| Compound | Space group | System | Method | Remark | Result | experiment |
|---|---|---|---|---|---|---|
| BiInBa2As | P21/m | - | r2SCAN+rVV10 | - | N_5d(EF) of Ba in states/(eV·Ba atom) 0.41; N_5s(EF) of In in states/(eV·In atom) 0.13; N_5p(EF) of In in states/(eV·In atom) 0.52; N_6s(EF) of Bi in states/(eV·Bi atom) 0.030; N_6p(EF) of Bi in states/(eV·Bi atom) 0.34; N_4s(EF) of As in states/(eV·As atom) 0.008 | - |
| PtS2 (platinum disulfide) | Fd-3m | at 300 K | r2SCAN | - | median free path of the heat carriers 350 nm; v_median of heat-carrying phonons 2.3 km s⁻¹; τ_median of heat-conducting phonons 150 ps | - |
| MnPbLi4O6 | C2 | - | r2SCAN+U shifted to the HSE06 gap | - | refractive index at 589 nm normal to the ab plane 2.11; a-axis refractive index at 589 nm 2.23; nb(589 nm) 2.26 | - |
| VTiO4 | P1 | - | HSE06 | - | max. abs. magnetic moment per V atom (within atomic spheres) 0.77 μB | - |
| Al2InAg3Se6 | I-4 | p-type carriers | HSE06+SOC | - | largest ratio of power factor to scattering time at 300 K with a thermopower of at least 100 μV/K in magnitude 6.7 ×10¹⁰ W/(m K² s) | - |
| BiAgCaSe3 | P21/m | - | r2SCAN+rVV10 | - | calculated energy gap 1.32 eV | - |
| ZrCoGe | P-62m | - | r2SCAN | - | magnetization M 0.00 μ_B/atom | - |
| SnCdCuAgSe4 | I-4 | - | r2SCAN+rVV10 | - | shear modulus G 16.1 GPa; E 44.1 GPa; Poisson coefficient 0.37; density 5.78 g/cm³; bulk modulus B 57.7 GPa; universal anisotropic index 0.97 | - |
| AuCuPd2 | R-3m | - | r2SCAN | - | ⟨ε2^inter⟩ (800–2500 nm) 33 | - |
| Nb2Ta2SiP7 | P1 | - | PBEsol | - | formation energy per atom -0.70 eV per atom | - |
| BaIrCuAl5 | Imm2 | - | r2SCAN | - | interband part of Im ε(ω) at a photon energy of 0.5 eV 51; interband part of Im ε(ω) at a photon energy of 0.75 eV 41; interband part of Im ε(ω) at a photon energy of 1 eV 34; interband part of Im ε(ω) at a photon energy of 1.25 eV 35; interband part of Im ε(ω) at a photon energy of 1.5 eV 26; interband part of Im ε(ω) at a photon energy of 2 eV 18 | - |
| SmNaSe2 | R-3m | zirconium substitutional on samarium (Zr_Sm), in the growth that favours it most | r2SCAN+rVV10 with HSE06 band edges | further charges may be stable | energy of formation for net charge +1 with the electron chemical potential at the VBM -1.66 eV; energy of formation for net charge 0 with the electron chemical potential at the VBM 0.38 eV; energy of formation for net charge -1 with the electron chemical potential at the VBM 3.04 eV | - |
| CoSi2 (cobalt disilicide) | I4/mcm | at 4.5 GPa | optB88-vdW | - | average volume per atom 12.0 A^3/atom | CoSi2 (Fm-3m) at ambient pressure: volume = 12.87 Å³/atom (diffraction) |
| C18H12N2NiO4 | C2/m | - | r2SCAN+rVV10 | - | formation energy per atom -0.21 eV per atom | - |
| C15H14BrNO2 | P-1 | - | r2SCAN+rVV10 | - | first-neighbor distance r(H–N) 1.02 Å; first-neighbor distance r(C–H) 1.08 Å; first-neighbor distance r(C–O) 1.23 Å; shortest C–C distance 1.39 Å; first-neighbor distance r(C–Br) 1.90 Å | - |
| RbCeCuCl6 | P-1 | - | r2SCAN+rVV10 | - | magnetization M 0.00 μ_B/atom | - |